Q: What does G0W0 from r2SCAN give for K3Ta2AsSe11 (No. 9) (lattice parameters and atomic positions from r2SCAN+rVV10)?
A: The theoretical smallest valence-to-conduction band separation at the same k-point is 2.38 eV.

Task: estimate the r2SCAN+rVV10 result for Mg2Ga2Te5 (No. 164).
Answer: hydrostatic pressure coefficient of the energy gap 76.3 meV/GPa, theoretical change in band gap per unit volumetric strain -2.37 eV, theoretical slope of the minimum direct gap vs. ln(V/V_0) -2.33 eV and bulk modulus B 31.1 GPa

Task: estimate the r²SCAN result for Nb2PtLi3 (No. 25).
Answer: atomic volume 16.1 Å³/atom

Q: What does r²SCAN give for CsAg2Cl2I (No. 11)?
A: The avg. NN distance at the Ag site (7 neighbors) is 2.829 Å.

Q: What does r²SCAN give for Ca3Cu8Ga3 (No. 12)?
A: The 450 nm reflectance is 58 %, the 550 nm reflectance is 64 %, the 633 nm reflectance is 67 % and the 650 nm reflectance is 68 %.

Task: estimate the r²SCAN result for La6InSi2 (No. 71).
Answer: elastic stiffness constant C44 27.1 GPa, elastic stiffness constant C55 18.3 GPa and elastic stiffness constant C66 20.6 GPa

Q: What does r²SCAN give for SrRhPdSn2 (No. 129)?
A: The shear modulus G is 34.9 GPa, the elastic modulus is 92.5 GPa, the Poisson ratio (ν) is 0.33, the density is 7.84 g/cm³, the bulk modulus B is 88.7 GPa and the elastic anisotropy (universal index) is 0.16.

Task: estimate the r2SCAN+rVV10 and r2SCAN result for CdSbP (No. 5).
Answer: elastic stiffness constant C11 78.6 GPa, elastic stiffness constant C12 33.5 GPa, elastic stiffness constant C13 27.3 GPa, elastic stiffness constant C22 78.8 GPa, elastic stiffness constant C23 9.1 GPa and elastic stiffness constant C33 86.0 GPa

Q: What does PBEsol give for Nb4Co3Ir5 (No. 10) (remark: doubtful)?
A: The largest local spin magnetic moment μ_spin is 0.702 μB.

Task: estimate the r2SCAN with HSE06 band edges result for S on O's site in rutile HfO2 (P42/mnm) (remark: further charges may be stable).
Answer: emission FWHM at 300 K for electron capture in charge state +2 1.02 eV

Q: What does r²SCAN give for hcp cobalt metal (No. 194)?
A: The atomic volume is 10.6 Å³/atom.
Experimentally, Co (P63/mmc) has a volume of 11.07 Å³/atom (diffraction).

Task: estimate the LDA result for CdSiAsP (No. 24) (at the lattice parameters of ZnSiAsP).
Answer: theoretical bandgap 1.23 eV

Task: estimate the r²SCAN result for AmTaF7 (No. 11).
Answer: atomic volume 13.2 Å³/atom

Q: What does r²SCAN give for Fe4Si (No. 87)?
A: The epitaxial strain on InP(001) at the optimal symmetry-conserving lattice match is 7.7 %, the MCIA on InP(001) (mismatch ≤ 2%) is 140 Å², the in-plane strain for the best simple symmetry-conserving match to (001)-oriented InP is 7.7 % and the in-plane strain for the best simple epitaxial match to (001)-oriented InP is 7.7 %.

Q: What does r²SCAN give for NbPd5Zn4 (No. 123) (remark: metallic, and in good metals electrons carry most of the heat)?
A: The bulk/shear modulus ratio is 2.61, the longitudinal speed of sound is 5.00 km s⁻¹, the sound velocity v_T (shear mode) is 2.52 km s⁻¹, the Debye velocity is 2.83 km s⁻¹, the θ_Debye is 346 K and the glass limit of κ_lat is 0.95 W/mK.

Q: What does r2SCAN+rVV10 give for BiThNTe2 (No. 129)?
A: The energy above the ground-state hull is 67 meV per atom, the atomization energy per atom is 4.86 eV atom⁻¹, the density is 8.20 g/cm³ and the ΔE_f with SOC is -1.091 eV atom⁻¹.

Task: estimate the r²SCAN result for EuCoGe3 (No. 107).
Answer: atomic volume 18.1 Å³/atom

Q: What does r2SCAN+rVV10 give for TiWS4 (No. 194)?
A: The density is 5.40 g/cm³, the decomposition energy (negative if stable) is 36 meV per atom, the atomization energy per atom is 5.45 eV atom⁻¹ and the DOS(E_F) is 0.15 per eV per atom.

Q: What does r2SCAN+rVV10 give for Rb2CuVS4 (Fddd) (at 600 K)?
A: The median group velocity v_g of the heat carriers in the direction of maximum thermal conductivity is 1.9 km s⁻¹ and the median heat-carrier lifetime in the most thermally conductive direction is 1.3 ps.

Q: What does r2SCAN+U give for NaMoP2O7 (No. 14)?
A: The elastic stiffness constant C44 is 87.5 GPa, the elastic stiffness constant C55 is 32.5 GPa, the elastic stiffness constant C66 is 45.3 GPa, the elastic stiffness constant C15 is -1.8 GPa, the elastic stiffness constant C25 is -8.9 GPa and the elastic stiffness constant C35 is -3.2 GPa.

Task: estimate the r²SCAN result for La3NiIn5 (No. 189).
Answer: electronic density of states at the Fermi level N(E_F) 0.44 per eV per atom

Task: estimate the HSE06 result for Ir2Mo2Si3Ge (P4mm).
Answer: formation energy per atom -0.21 eV atom⁻¹

Q: What does r²SCAN give for Ba3Zr2PbO9 (No. 164) (biaxially strained by -2.25% in the (0001) plane, cell otherwise fixed)?
A: The lowest zone-center optical phonon frequency (negative if imaginary) is 66.96 cm^-1, the average electronic part of the relative permittivity is 4.578, the n_∞ (orientational average) is 2.140 and the birefringence n_∥ − n_⊥ relative to the optic axis is 0.013.

Q: What does HSE06 give for the (100) face of Sn2IF3 (No. 63) (terminated by a half layer of Sn2IF3, with Sn2IF3 beneath, from the bulk band edges)?
A: The conduction band minimum below the vacuum level is 2.60 eV.